{"formula": "CaNi2O4", "sg": "#13", "xc": "harmonic phonons (r²SCAN, with PBEsol+U's Born charges)", "r2SCAN vibrational entropy at 298 K [J/(mol K)]": 120.4, "harmonic vibrational heat capacity at 298 K calculated with r2SCAN [J/(mol K)]": 133.0, "r2SCAN frequency of the highest-lying Γ phonon before the LO-TO correction [cm^-1]": 638, "most negative vibrational frequency with the r2SCAN meta-GGA (0 if all frequencies are real) [cm^-1]": 0, "min. optical phonon freq. at Γ (DFT-r2SCAN, neg. if imag.) [cm^-1]": 131, "mode-averaged phonon frequency ω_avg from the r2SCAN meta-GGA [cm^-1]": 365}
{"formula": "Hf3NbSn2C2", "sg": "#156", "xc": "r2SCAN", "distance to the convex hull [meV atom⁻¹]": 16, "cohesive energy [eV per atom]": 6.65, "total DOS at the Fermi energy [per eV per atom]": 0.45, "bare electronic specific heat coefficient γ [mJ/(mol K²)]": 8.48, "mass per unit volume [g/cm^3]": 10.93, "formation energy with SOC [eV per atom]": -0.740}
{"formula": "La2Cu3", "sg": "#64", "xc": "r2SCAN", "distance to the convex hull [meV atom⁻¹]": 52, "cohesive energy [eV per atom]": 4.04, "total DOS at the Fermi energy [per eV per atom]": 0.70, "bare electronic specific heat coefficient γ [mJ/(mol K²)]": 8.25, "mass per unit volume [g/cm^3]": 7.44}
{"formula": "TaRuAl", "sg": "#107", "xc": "PBEsol+DMFT", "Sommerfeld coefficient γ [mJ/(mol K²)]": 2.937}
{"formula": "MgTe", "sg": "F-43m", "xc": "r²SCAN, quasi-harmonic to first order, at constant pressure, with the electrons' part, if any", "r2SCAN isobaric heat capacity at 300 K [J/(mol K)]": 47.0}
{"formula": "Cu2AlBS4", "sg": "I-4", "xc": "r²SCAN, quasi-harmonic to first order, at constant pressure, with the electrons' part, if any", "r2SCAN isobaric heat capacity at 300 K [J/(mol K)]": 166.4}
{"formula": "Ni3S2", "sg": "R32", "xc": "r²SCAN with the coupling to phonons", "r2SCAN electronic specific heat coefficient γ, including any spin-orbit correction [mJ/(mol K²)]": 5.57, "measured": "Sommerfeld coefficient = 8.1 mJ/(mol K²) (at low temperatures, by heat-pulse calorimetry)"}
{"formula": "Pt2Pd2Co5", "sg": "#12", "xc": "PBEsol+DMFT", "Sommerfeld coefficient γ [mJ/(mol K²)]": 206.64}
{"formula": "monoclinic V6C5", "sg": "#12", "xc": "r2SCAN", "distance to the convex hull [meV atom⁻¹]": 0.0, "cohesive energy [eV per atom]": 6.67, "total DOS at the Fermi energy [per eV per atom]": 0.56, "bare electronic specific heat coefficient γ [mJ/(mol K²)]": 14.6, "mass per unit volume [g/cm^3]": 5.70}
{"formula": "TiNiRuZn", "sg": "#47", "xc": "r2SCAN", "distance to the convex hull [meV atom⁻¹]": 78, "cohesive energy [eV per atom]": 4.74, "total DOS at the Fermi energy [per eV per atom]": 0.19, "bare electronic specific heat coefficient γ [mJ/(mol K²)]": 1.84, "mass per unit volume [g/cm^3]": 8.72}
{"formula": "a-Se0.44Si0.32As0.24", "xc": "r²SCAN+rVV10", "remark": "a learned potential made the glass", "phonon contribution to the entropy at 300 K [k_B per atom]": 4.03, "zero-point energy [meV atom⁻¹]": 39.4}
{"formula": "SnTeSe4", "sg": "#10", "xc": "r²SCAN+rVV10", "isochoric heat capacity CV at T = 50 K [J/(mol K)]": 64.2, "isochoric heat capacity CV at T = 100 K [J/(mol K)]": 114.0, "isochoric heat capacity CV at T = 200 K [J/(mol K)]": 139.2, "isochoric heat capacity CV at T = 298 K [J/(mol K)]": 144.6, "isochoric heat capacity CV at T = 600 K [J/(mol K)]": 148.2, "isochoric heat capacity CV at T = 1000 K [J/(mol K)]": 149.4}
{"formula": "PdCu3Au3", "sg": "#148", "xc": "r2SCAN", "distance to the convex hull [meV atom⁻¹]": 35, "cohesive energy [eV per atom]": 3.79, "total DOS at the Fermi energy [per eV per atom]": 0.29, "bare electronic specific heat coefficient γ [mJ/(mol K²)]": 4.90, "mass per unit volume [g/cm^3]": 14.36, "formation energy with SOC [eV per atom]": -0.074}
{"formula": "PrRh2Ge2", "sg": "#139", "xc": "r2SCAN", "vibrational contribution to the entropy at 50 K [J/(mol K)]": 16.0, "vibrational contribution to the entropy at 100 K [J/(mol K)]": 56.5, "vibrational contribution to the entropy at 200 K [J/(mol K)]": 124.5, "vibrational contribution to the entropy at 298 K [J/(mol K)]": 170.0, "vibrational contribution to the entropy at 600 K [J/(mol K)]": 254.5, "vibrational contribution to the entropy at 1000 K [J/(mol K)]": 318.0}
{"formula": "Sr3Pd4Si2", "sg": "#12", "xc": "r2SCAN", "distance to the convex hull [meV atom⁻¹]": 47, "cohesive energy [eV per atom]": 4.18, "total DOS at the Fermi energy [per eV per atom]": 0.48, "bare electronic specific heat coefficient γ [mJ/(mol K²)]": 10.17, "mass per unit volume [g/cm^3]": 6.13}
{"formula": "Y2NiPt4Si3", "sg": "#115", "xc": "r2SCAN", "distance to the convex hull [meV atom⁻¹]": 59, "cohesive energy [eV per atom]": 6.02, "total DOS at the Fermi energy [per eV per atom]": 0.61, "bare electronic specific heat coefficient γ [mJ/(mol K²)]": 14.3, "mass per unit volume [g/cm^3]": 10.75, "formation energy with SOC [eV per atom]": -1.047}